crystal  symmetry  case  theory  remark  result  measured
hexagonal graphite (carbon)  -  ε$_{biax}$ = +1% in the (0001) plane  rev-vdW-DF2  -  isotropic shear modulus μ (Hill approximation) 118.1 GPa; Young's modulus (Voigt–Reuss–Hill average) 278.6 GPa; c$_{11}$ 987.1 GPa; c$_{12}$ 151.9 GPa; c$_{13}$ -9.79 GPa; c$_{33}$ 40.63 GPa  unstrained C (graphite, P63/mmc): shear modulus 9.7 GPa (polycrystal, 298 K, isotropic graphite, extrapolated to zero porosity), Young's modulus 1000 GPa (single crystal, whisker, tensile along whisker axis), C11 1060 GPa (velocity of sound), C12 180 GPa (300 K), C13 15 GPa (298 K, highly ordered pyrolytic graphite, in air), C33 37.1 GPa (neutron)
KInTe2  I4/mcm  -  r2SCAN  -  magnetization M 0.00 μ_B/atom  -
Rb3Sn2Br9  P3m1  -  r²SCAN+rVV10  -  calculated E$_P$ at the smallest direct gap 1.34 eV  -
rubidium tribromide  Cmc2$_1$  -  r²SCAN+rVV10  -  magnetization M 0.00 μ_B/atom  -
NaSrP  P$\bar{6}$2m  -  r²SCAN+rVV10  -  Fröhlich α$_e$ 1.05; binding energy of the large electron polaron 34.8 meV; Fröhlich hole–LO-phonon coupling constant α 1.29; large-polaron binding energy E$_p$ (holes) 42.6 meV; mode-averaged longitudinal polar-optical phonon energy 33 meV; ε$_{static}$ (polaron model input) 15.3  -
Zr3CN  R3m  -  PET-OMat-S (machine-learned potential)  doubtful: the cell is unstable against strain in DFT  isotropic shear modulus μ (Hill approximation) 88.28 GPa; Young's modulus (Voigt–Reuss–Hill average) 224.2 GPa; c$_{11}$ 327.0 GPa; c$_{12}$ 86.88 GPa; c$_{13}$ 80.91 GPa; c$_{33}$ 308.5 GPa  -
Y$_4$Sc$_3$As$_3$  P6$_3$mc  -  PBE  -  formation energy -0.88 eV/atom  -
gallium phosphide  -  +1.6% biaxial (001) strain at constant perpendicular cell length  PBEsol  -  mean nearest-neighbor separation 2.379 Å; shortest bond length from Ga to its first coordination sphere 2.379 Å; maximum distance from Ga to its first-shell neighbors 2.379 Å  -
NaBeH$_3$  Cmcm  -  r2SCAN  -  cell volume per atom 14.1 Å3/atom  -
Y$_3$Pd$_4$  R$\bar{3}$  -  r2SCAN  -  magnetization M 0.00 μ_B/atom  -
GaAl$_2$P$_3$  I$\bar{4}$m2  uniaxial strain ∥ [001]: +1.6%  PET-OMat-S (machine-learned potential)  -  cell volume per atom 21.0 Å3/atom  -
ScRhP  Pnma  -  PBE  -  magnetization M 0.00 μ_B/atom  -
Mn4Ru2PbTe2  I4/mmm  -  r2SCAN  -  D$_{calc}$ 8.15 g/cm³; atomization energy per atom 3.84 eV/atom; density of states at the Fermi energy 0.625 per eV per atom  -
α-cristobalite GeO2  P41212  (100) surface, 7.4 Å film  PBEsol  -  surface ionization potential (IP) 7.55 eV  -
Cs$_3$InH$_6$  C2/m  -  diffusion Monte Carlo on cohesion (with LDA's fixed nodes)  -  DMC cohesive energy 2.08 eV/atom  -
lithium antimonide  Fm$\bar{3}$m  ε$_{biax}$ = +1.6% in the (001) plane  LDA  -  CBM effective mass 0.39 m_e  -
CaMg$_4$CdN$_4$  P$\bar{3}$m1  -  HSE06  -  calculated direct band gap 2.33 eV  -
TiSnTe  P4/nmm  -  a learned potential, harmonic, on a structure that the potential relaxed and DFT didn't  -  lowest Γ-point optical phonon frequency from a machine-learned potential (negative if imaginary) 72 cm⁻¹; maximum phonon frequency at Γ from a machine-learned interatomic potential (no NAC) 262 cm⁻¹; phonon ω$_{min}$ over cell-doubling q (ML potential, < 0 if imaginary) 46 cm⁻¹; MLIP minimum phonon frequency ω$_{min}$ (negative if imaginary, otherwise 0) 0 cm⁻¹; phonon ω$_{max}$ (MLIP) 262 cm⁻¹; first moment of the normalised phonon DOS from a machine-learned potential 145 cm⁻¹  -
WTiO$_4$  I$\bar{4}$m2  (100) slab, 3.9-Å-thick slab  r2SCAN  -  near-Fermi-level density of states (DOS, window half-width ≈ 0.2 eV) 0.469 states/eV per atom  -
zinc telluride  -  uniaxially strained by +3% along [111], zero transverse strain  GLLB-SC  -  orientationally averaged effective hole mass (harmonic average) 0.213 m_e  unstrained ZnTe (F-43m): hole mass 0.68 m_e
AcTh2  P-3m1  -  r2SCAN  -  D$_{calc}$ 10.71 g/cm³; energy above the convex hull of competing phases 119 meV atom⁻¹; atomization energy per atom 5.02 eV/atom; density of states at the Fermi energy 1.51 per eV per atom  -
LaCeNi$_2$P$_2$  P$\bar{3}$m1  -  r2SCAN  -  formation energy -1.28 eV/atom  -
isokite (CaMg(PO$_4$)F)  -  -  HSE06  -  calculated energy gap 7.69 eV  -
Th$_2$Bi$_2$AsSe  P4mm  -  PBEsol  -  magnetization M 0.00 μ_B/atom  -
hexagonal close-packed lutetium  -  uniaxial strain ∥ [0001]: +2%  r2SCAN  -  electrical resistivity at 300 K 59.7 μΩ cm  unstrained Lu (hcp, P63/mmc): resistivity 55.6 μΩ cm (298 K)
Cs$_2$Mg$_4$GeSb$_2$  I4/mmm  -  r2SCAN  -  formation energy -0.59 eV/atom  -
Zn2NCl  Ima2  -  HSE06  -  calculated direct band gap 3.26 eV  Zn2NCl (Pna21): band gap 3.21 eV
CdSbS2Br  C2/m  +1.5% uniaxial strain along [100]  PET-MAD-S 1.6 (machine-learned potential)  -  E$_{strain}$ 0.692 meV atom⁻¹; uniaxial stress (tension positive) 0.577 GPa  -
titanium oxyfluoride  P4/mbm  -  r²SCAN+rVV10  -  bulk modulus B$_0$ 76 GPa  -
CdSb$_2$Br$_2$  P$\bar{3}$m1  -  r²SCAN+D4, averaged at 300 K  -  avg. m$_h$* 0.38 m_e  -
Ca$_2$Ni$_3$F$_{12}$  P312  -  r²SCAN+U  -  cell volume per atom 13.0 Å3/atom  -
Zr$_4$Ni$_4$Pb$_3$Bi  P$\bar{4}$3m  -  r2SCAN  -  D$_{calc}$ 9.95 g/cm³; energy above the convex hull of competing phases 5 meV atom⁻¹; atomization energy per atom 4.83 eV/atom; density of states at the Fermi energy 0.29 per eV per atom  -